DFT results

According to DFT (r2SCAN), BaPtS3 (space group P63/mmc) has a density of 5.971 g/cm³, a mean distance to the nearest neighbour of 2.587 Å, a lattice constant a of 6.679 Å, a lattice constant c of 6.171 Å and a mean distance from the Pt site to its 6 nearest neighbours of 2.399 Å. At the r2SCAN+U level, PrCu3Ru4O12 (space group Im-3) shows an absorption of a small sphere in water (400 to 700 nm) of 11 μm²/μm³ and an absorption of a small sphere in water (700 to 1350 nm) of 15 μm²/μm³. At the hybrid DFT (HSE06) level, AgAuIn2 (space group P-3m1) (remark: without LO-TO splitting) shows a highest zone-center phonon of 150 cm-1. At the r2SCAN with spin–orbit coupling level, ScBaLiF6 (space group P-31c) shows a valence spin splitting of 0.00 meV, a valence spin splitting coefficient α of 0.00 eV Å, a conduction spin splitting of 0.00 meV and a conduction spin splitting coefficient α of 0.00 eV Å. According to r2SCAN+rVV10 shifted to the HSE06 gap, C13H12F3NO2 (space group P2_1) has an onset of direct absorption at 1 per μm of 4.47 eV, a computed onset above band gap of 0.07 eV, an onset of direct absorption at 10 per μm of 4.50 eV, a direct absorption at 589 nm of 0.00 per μm and an efficiency of an ideal solar cell 0.5 μm thick by direct absorption of 0.0 %. According to r2SCAN+rVV10, the (100) facet of ordered In0.875Al0.125As (space group F-43m) (terminated by half a plane of In over 4 As, from the bulk band edges) has a surface ionization energy of 4.79 eV. At the DFT (r2SCAN) level, ordered IrGe0.5Si0.5 (space group Pmn2_1) shows a reflectance (450 nm) of 42 %, a reflectance (550 nm) of 40 %, a reflectance (633 nm) of 36 % and a reflectance (650 nm) of 35 %. At the PBEsol+D3(BJ) level, a neutral As vacancy (V_As) (3-fold site) in AlB3P2As2 (space group P3m1) (32-atom cell, from the pure elements) (remark: doubtful: it includes the strain energy of another functional's geometry) shows a formation energy of 2.59 eV. At the r2SCAN+rVV10 level, TiSn2S3Se3 (space group P3m1) (at 2 GPa) shows a change in volume of -5.417 %. According to r2SCAN+rVV10 with HSE06 band edges, the ZrS(001)/InAs(110) interface (remark: this method failed a lab check: a barrier's change between two metals on one substrate) has an electron barrier of -0.344 eV and a hole barrier of 0.635 eV. According to strained cells' stresses (r2SCAN+rVV10), InYSe2 (space group R-3m) (temperature: 600, bands: hse06, carriers: holes, doping: 19) has a longitudinal modulus, as AMSET was given it of 77 GPa. According to PET-OMat-S (machine-learned potential), CoPt3Fe2 (space group C2/m) has a lowest optical phonon at the zone centre (negative if imaginary) of 84.01 cm⁻¹. According to DFT (r2SCAN), PuNi2Si2 (space group I4/mmm) has a largest spin moment within a sphere of 4.80 μB. According to the study of adsorption in HSE06+D4 (starting from r2SCAN+rVV10's structures), the (10-12) facet of Au6Rb4Se3S2 (space group P-62c) (slab: large) has an adsorption energy of CO by HSE06+D4 of -0.12 eV. According to DFT (r2SCAN), the (10-10) surface of Nb2CP (space group P63/mmc) (ending in P (out of Nb2P) over 2 Nb (out of Nb2P) and 2 C) has a surface energy of 1.91 J/m2. According to r2SCAN+rVV10, NbP(001) on YN(100) has a shortest distance across of 2.12 Å. According to r2SCAN+rVV10, Ir4InTe8 (space group F-43m) has an interband ε2 (0.5 eV) of 6.6, an interband ε2 (0.75 eV) of 13, an interband ε2 (1 eV) of 9.8, an interband ε2 (1.25 eV) of 15, an interband ε2 (1.5 eV) of 15 and an interband ε2 (2 eV) of 12. According to DFT (r2SCAN), ZrMg5 (space group P4/mmm) has an interband ε2 (3 eV) of 7.1 and an interband ε2 (5 eV) of 1.8. According to r2SCAN+rVV10, CuGa3As2Se2 (space group P-4m2) has a volume of 22.1 Å³/atom. According to DFT (r2SCAN), Zn5Rh6Ca (space group Immm) has an electrons per atom (filled shells, Rh 4d) of 8.7, a band centre from the Fermi level (filled shells, Rh 4d) of -1.83 eV, an electrons per atom (filled shells, Zn 3d) of 10 and a band centre from the Fermi level (filled shells, Zn 3d) of -6.69 eV. At the SevenNet-0 (machine-learned potential) level, AuNi2Zr5 (space group P-4m2) shows a volume of 18.7 Å³/atom. According to DFT (r2SCAN), YP3O9 (space group Cc) has a volume of 14.7 Å³/atom. Measurements on YP3O9 (P21/m) find a volume of 14.33 Å³/atom (diffraction). At the hybrid DFT (HSE06) level, PtMn3N antiperovskite (remark: not the ground state) shows a volume of 13.2 Å³/atom. Experimentally, it has a volume of 12.53 Å³/atom (diffraction). According to DFT (r2SCAN), AuLaOSe (space group Cmme) has a rms displacement along one axis at 0 K (La) of 0.034 Å, a rms displacement along one axis at 0 K (Au) of 0.039 Å, a rms displacement along one axis at 0 K (O) of 0.058 Å and a rms displacement along one axis at 0 K (Se) of 0.044 Å.